First-principles data

compound	space group	case	theory	remark	result	experiment
Zn2TeSe	Cm	electrons	HSE06 + SOC	-	thermopower at 300 K for a doping level of 1e+18 cm⁻³ -237 μV/K; thermopower at 300 K for a doping level of 1e+19 cm⁻³ -83 μV/K; thermopower at 300 K for a doping level of 1e+20 cm⁻³ -24 μV/K	-
Pd2HfSb	No. 194	-	r2SCAN	-	heat of formation -0.65 eV per atom	-
Cu3Au(111)/C-ended WC(0001) stack	-	-	r2SCAN+rVV10	-	W_sep 3.62 J/m^2; W_adh (upper limit 2 × metal surface energy) 3.26 J/m^2; contact angle (CA) 0 °; equilibrium interface separation deq 1.57 Å	-
In3GaAs3P	No. 8	-	r2SCAN	-	ρ 5.294 g/cm3; ⟨dNN⟩ 2.510 Å; a 13.91 Å; b-axis lattice constant 4.204 Å; lattice constant c 7.297 Å; lattice angle β of the conventional cell 99.94 °	-
Y2FeCoGe2C	No. 8	(20-1) surface plane, Ge termination above Fe	r2SCAN	-	workfunction 4.82 eV	-
Ge46Te5Se49 glass (at.%)	-	-	r2SCAN+rVV10	a learned potential made the glass	harmonic cV at 100 K 0.224 J/g·K; harmonic cV at 150 K 0.266 J/g·K; harmonic cV at 200 K 0.286 J/g·K; harmonic cV at 250 K 0.297 J/g·K; harmonic cV at 300 K 0.303 J/g·K; harmonic cV at 400 K 0.309 J/g·K	-
YPd12In3	No. 123	-	r2SCAN	-	cell volume per atom 16.3 Å3/atom	-
TiMn2	R-3m	-	r2SCAN	-	cell volume per atom 13.8 Å3/atom	TiMn2 (P63/mmc): volume = 13.38 Å³/atom (diffraction)
TlBO2	No. 2	-	r2SCAN	-	modulus of rigidity 6 GPa; Young's modulus 16 GPa	-
HfNbMo2	No. 6	-	PET-OMat-S (machine-learned potential)	without LO-TO splitting	highest Γ-point phonon frequency 210 1/cm	-
CsCuO	Cmcm	-	r2SCAN+rVV10	-	heat of formation -1.09 eV per atom	-
Cu2Au5Si	Cmcm	-	r2SCAN	-	heat of formation 0.00 eV per atom	-
NaCaCl3	No. 148	-	r2SCAN+rVV10	-	cell volume per atom 25.9 Å3/atom	-
BaMg2Zn4Al	R-3m	-	r2SCAN	-	mean atoms-in-molecules (AIM) basin volume for Ba 31.2 Å3; mean atoms-in-molecules (AIM) basin volume for Mg 8.0 Å3; mean atoms-in-molecules (AIM) basin volume for Zn 27.5 Å3; mean atoms-in-molecules (AIM) basin volume for Al 17.7 Å3	-
HfSn3SSe7	No. 156	ε_biax = -1.2% in the (0001) plane	B3LYP	-	calculated Eg 1.44 eV	-
La3GeSi	Pmmn	-	r2SCAN	-	plasma energy ħω_p 2.42 eV; root-mean-square Fermi velocity 3.05 ×10⁵ m/s; interconnect figure of merit ρλ 28.6 ×10⁻¹⁶ Ω m²; plasma frequency along the direction where it is lowest 1.82 eV; maximum plasma energy ħω_p 2.85 eV; ρ × λ (best axis) 21.4 ×10⁻¹⁶ Ω m²	-